Simulation summary

ordered Cd$_{0.5}$Zn$_{0.5}$Se (No. 31), In$_{Cd}$ | DD-RSH-CAM | transition level ε(0/+) measured from the VBM: 2.39 eV | transition level ε(0/+) measured down from the CBM: 0.02 eV
RuB$_2$ (100) surface (No. 59), 10.0 Å thick film | GAM (remark: doubtful: it includes the strain energy of another functional's geometry) | surface energy per unit area: 2.75 J/m²
NbLaBa$_2$O$_6$ (No. 148) | r2SCAN+SOC | valence-band spin splitting: 0.00 meV | valence-band spin-splitting strength α$_v$: 0.00 eV Å | conduction-band spin splitting: 0.00 meV | spin-splitting parameter α of the conduction band: 0.00 eV Å
Sc2Mg2Rh3 (R-3m) | r²SCAN | second-order elastic constant C$_{11}$: 165 GPa | second-order elastic constant C$_{12}$: 77.0 GPa | second-order elastic constant C$_{13}$: 69.0 GPa | second-order elastic constant C$_{33}$: 144 GPa | second-order elastic constant C$_{44}$: 37.0 GPa | second-order elastic constant C$_{14}$: 13.8 GPa
Bi$_2$O$_2$Se (No. 15), Pb$_{Bi}$ | HSE06 | transition level ε(-/+) measured from the VBM: 0.86 eV | transition level ε(-/+) measured down from the CBM: 0.75 eV
PbCd$_3$Se$_4$ (No. 221) | LDA | bulk modulus B$_0$: 72 GPa
NbHfCo$_4$Si$_4$ (No. 65) | GGA-PBEsol | lowest zone-center optical phonon frequency (negative if imaginary): 115.5 1/cm
Ca2I3Cl (C2/m) | r2SCAN shifted to the HSE06 gap+SOC | direct-transition absorption onset at α = 1 × 10⁴ cm⁻¹: 5.02 eV | calculated E$_{onset}$ − E$_g$: 0.53 eV | direct-transition absorption onset at α = 10 × 10⁴ cm⁻¹: 5.32 eV | α$_{direct}$ at λ = 589 nm: 0.00 per μm | theoretical maximum power conversion efficiency of a 0.5 μm thick solar cell from direct absorption: 0.0 %
Sn$_4$NiSr (No. 63) | r²SCAN | total DOS at the Fermi energy calculated with SOC: 0.49 per eV per atom
CrTi$_4$Zr$_2$N$_7$ (No. 139), vanadium dopant on a Ti site (site 2 of 2), with 25% vanadium | GGA-PBEsol (remark: not the ground state; doubtful) | DOS within ~0.4 eV of E$_F$: 0.488 states/eV per atom | net magnetic moment of the simulation cell (spin only): 2.526 μ_B | max. atomic spin moment m$_s$: 2.056 μ_B
NiMn$_3$P$_4$O$_{16}$ (No. 6) | HSE06 | max. abs. magnetic moment per Mn atom (within atomic spheres): 3.29 μ_B | max. abs. magnetic moment per Ni atom (within atomic spheres): 1.66 μ_B
Cd$_3$As$_2$O$_8$ (No. 14), N$_{O}$, reduced coordinates (0.08, 0.57, 0.67), position 4e | r2SCAN with HSE06 band edges (remark: further charges may be stable) | transition level ε(2+/3+) measured from the VBM: 1.16 eV | transition level ε(2+/3+) measured down from the CBM: 2.34 eV | transition level ε(0/2+) measured from the VBM: 1.52 eV | transition level ε(0/2+) measured down from the CBM: 1.98 eV | transition level ε(-/0) measured from the VBM: 2.09 eV | transition level ε(-/0) measured down from the CBM: 1.42 eV
Ir$_3$ScSi$_7$ (No. 167) | r²SCAN | real part of the relative permittivity at 633 nm: 18 | imaginary part of the dielectric constant at a wavelength of 633 nm: 14
Ti$_2$BiAgO$_6$ (No. 146) | r²SCAN | ε$_{elec}$ from r2SCAN: 6.52
cubic NaF (100)/cubic BaSnO$_3$ (100) | r2SCAN+rVV10 | work of separation W$_{sep}$: 0.751 J/m² | shortest film–substrate distance: 2.16 angstrom | interface dipole potential: -1.17 eV
ZnLiSb (No. 216) | r2SCAN+SOC | valence-band spin-orbit splitting Δ$_{SO}$: 0.68 eV | valence-band spin splitting: 0.00 meV | conduction-band spin splitting: 0.00 meV
MoTaC (No. 129) | r²SCAN | electrical resistivity at 300 K: 33.0 micro-ohm cm
hexagonal Mg (0001)/trigonal Ni$_2$In$_3$ (01$\bar{1}$1) | r2SCAN+rVV10 | work of separation W$_{sep}$: 1.58 J/m² | shortest film–substrate distance: 2.51 angstrom | CPD: -0.400 eV
SnBa$_2$S$_4$ (No. 14) | r2SCAN+rVV10 | mean phonon frequency ⟨ω⟩ for Ba atoms: 80 1/cm | mean phonon frequency ⟨ω⟩ for Sn atoms: 152 1/cm | mean phonon frequency ⟨ω⟩ for S atoms: 209 1/cm
P-6m2 NbN(10-10) on Fm-3m Na2Te(110) | r2SCAN+rVV10 (remark: this method failed a lab check: work of separation) | work of separation W$_{sep}$: 0.461 J/m²
Ga$_3$CuNb$_2$ (No. 194) | r²SCAN | Nb-site V$_{zz}$: -4.63 ×10²¹ V/m² | asymmetry parameter of the electric field gradient at Nb: 0.00 | size of the Nb NMR quadrupolar coupling C$_Q$: 35.9 MHz | highest zero-field quadrupole resonance frequency of the Nb nuclei: 5.98 MHz | Cu-site V$_{zz}$: 2.14 ×10²¹ V/m² | asymmetry parameter of the electric field gradient at Cu: 0.00
InGeO3 (P-31m), N on O's site, in the growth that favours it most | r2SCAN with HSE06 band edges (remark: further charges may be stable) | ΔE$_f$(q = 0) with the Fermi energy at the VBM: 2.72 eV | ΔE$_f$(q = -1) with the Fermi energy at the VBM: 4.46 eV
C$_3$H$_9$ISn (No. 11) | r2SCAN+D3(BJ) | mean atomic volume: 13.1 Å³/atom
Cd$_2$BiAg$_3$O$_6$ (No. 12) | GW (G0W0@HSE06) | spectral weight of the quasiparticle peak at the VBM: 0.77 | QP renormalization factor Z$_{CBM}$: 0.81
Sr2TiTaO6 (Fm-3m), (111) surface | r2SCAN+rVV10 | work function φ: 3.23 eV
SnAl$_2$Ga$_3$La$_3$O$_{14}$ (No. 150), hole-type charge carriers | HSE06+SOC | thermoelectric power at 900 K and a carrier density of 1e+18 cm⁻³: 835 uV/K | thermoelectric power at 900 K and a carrier density of 1e+19 cm⁻³: 636 uV/K | thermoelectric power at 900 K and a carrier density of 1e+20 cm⁻³: 438 uV/K | thermoelectric power at 900 K and a carrier density of 1e+21 cm⁻³: 241 uV/K
MnCuO$_2$ (No. 2), -2% strain applied along the [100] axis | r²SCAN | mean atomic volume: 11.4 Å³/atom; vs measured: unstrained MnCuO2 (C2/m): volume 11.38 Å³/atom (diffraction)
MgPbCs$_2$I$_6$ (No. 225) | r2SCAN+rVV10 | Cs-site V$_{zz}$: 0.00 ×10²¹ V/m² | Pb-site V$_{zz}$: 0.00 ×10²¹ V/m² | Mg-site V$_{zz}$: 0.00 ×10²¹ V/m² | I-site V$_{zz}$: 30.9 ×10²¹ V/m² | asymmetry parameter of the electric field gradient at I: 0.00 | size of the I NMR quadrupolar coupling C$_Q$: 514 MHz
Mn$_3$GeO$_6$ (No. 146) | r2SCAN+U | second-order elastic constant C$_{15}$: -7.1 GPa
Pd$_4$Ca$_3$P$_4$ (No. 71) | r²SCAN | magnetic moment: 0.00 μB/atom
AlLi$_3$H$_6$ (No. 148), mobile electrons | HSE06+SOC | thermoelectric power at 300 K and a carrier density of 1e+18 cm⁻³: -660 uV/K | thermoelectric power at 300 K and a carrier density of 1e+19 cm⁻³: -463 uV/K | thermoelectric power at 300 K and a carrier density of 1e+20 cm⁻³: -270 uV/K | thermoelectric power at 300 K and a carrier density of 1e+21 cm⁻³: -99 uV/K
Hf2Ag (I4/mmm) | PET-OMAD-S (machine-learned potential) | mean atomic volume: 19.9 Å³/atom